Computed values

- Ba3SrHf4O12 (barium strontium hafnium oxide) [#229]: r²SCAN ε_inf 4.27, min. optical phonon freq. (Γ point) -37 1/cm, highest zone-centre phonon wavenumber with the longitudinal-optical (LO) correction 800 1/cm
- Sr2CoTaO6 (strontium cobalt tantalum oxide) [#225]: HSE ε_inf 4.86, refractive index (RI) 2.20, birefringence 0.000, reflectivity below the band gap 0.141, clamped-ion polarisability 15.8 Å³ per formula unit
- RbPbI3 (rubidium lead iodide) [#62]: HSE ε_inf 4.51, refractive index (RI) 2.12, birefringence 0.141, reflectivity below the band gap 0.129, clamped-ion polarisability 27.2 Å³ per formula unit; vs measured: RbPbI3 (Pnma): electronic permittivity 4.82 (film, refractive index from interference)
- GaZr2(PO4)3 [#167]: r²SCAN (remark: has imaginary modes) ε_inf 3.14, refractive index (RI) 1.77, birefringence 0.063, reflectivity below the band gap 0.077, clamped-ion polarisability 26.4 Å³ per formula unit, max. polar LO freq. 1228 1/cm
- KIO3 [#146]: r²SCAN (remark: has imaginary modes) ε_inf 3.26, refractive index (RI) 1.81, birefringence 0.120, reflectivity below the band gap 0.083, clamped-ion polarisability 9.13 Å³ per formula unit, max. polar LO freq. 815 1/cm; vs measured: KIO3 (triclinic, P1): refractive index 1.6959 (single crystal, at 589 nm, least principal value, 298 K)
- Bi3SbS6 [#36]: HSE ε_inf 11.1, refractive index (RI) 3.34, birefringence 0.315, reflectivity below the band gap 0.290, clamped-ion polarisability 48.3 Å³ per formula unit
- CaTi3(BO3)4 [C2]: r2SCAN+U and HSE06 (remark: has imaginary modes) ε_inf 3.77, refractive index (RI) 1.94, birefringence 0.057, reflectivity below the band gap 0.102, clamped-ion polarisability 23.5 Å³ per formula unit, max. polar LO freq. 1450 1/cm
- BaVMoO6 (barium vanadium molybdenum oxide) [#5]: HSE ε_inf 4.39, refractive index (RI) 2.10, birefringence 0.413, reflectivity below the band gap 0.125, clamped-ion polarisability 16.6 Å³ per formula unit
- OsOCl2 [#71]: r2SCAN+rVV10 and HSE06 ε_inf 13.1, ionic dielectric constant 4.68, refractive index (RI) 3.61, birefringence 3.498, reflectivity below the band gap 0.321, clamped-ion polarisability 13.9 Å³ per formula unit
- CuMnP2O7 [C2]: r2SCAN+U and HSE06 ε_inf 3.13, ionic dielectric constant 17.4, refractive index (RI) 1.77, birefringence 0.125, reflectivity below the band gap 0.077, clamped-ion polarisability 12.2 Å³ per formula unit
- CrGeSbO6 [#102]: r2SCAN+U and HSE06 ε_inf 4.24, ionic dielectric constant 6.92, refractive index (RI) 2.06, birefringence 0.130, reflectivity below the band gap 0.120, clamped-ion polarisability 11.5 Å³ per formula unit
- Na3RhCl6 (sodium rhodium chloride) [#163]: HSE ε_inf 2.86, refractive index (RI) 1.69, birefringence 0.025, reflectivity below the band gap 0.066, clamped-ion polarisability 22.0 Å³ per formula unit
- YIn(AsO4)2 [I-4m2]: r²SCAN ε_inf 3.54, ionic dielectric constant 6.54, refractive index (RI) 1.88, birefringence 0.127, reflectivity below the band gap 0.093, clamped-ion polarisability 16.6 Å³ per formula unit
- LiCa7V4O12 [P3m1]: HSE ε_inf 4.00, min. optical phonon freq. (Γ point) 154 1/cm, highest zone-centre phonon wavenumber with the longitudinal-optical (LO) correction 606 1/cm
- BaSn(SO4)2 [#147]: r²SCAN (remark: has imaginary modes) ε_inf 2.98, refractive index (RI) 1.73, birefringence 0.029, reflectivity below the band gap 0.071, clamped-ion polarisability 18.1 Å³ per formula unit, max. polar LO freq. 1170 1/cm
- BaV3(BO3)4 [P1]: HSE ε_inf 4.21, refractive index (RI) 2.05, birefringence 0.131, reflectivity below the band gap 0.119, clamped-ion polarisability 25.9 Å³ per formula unit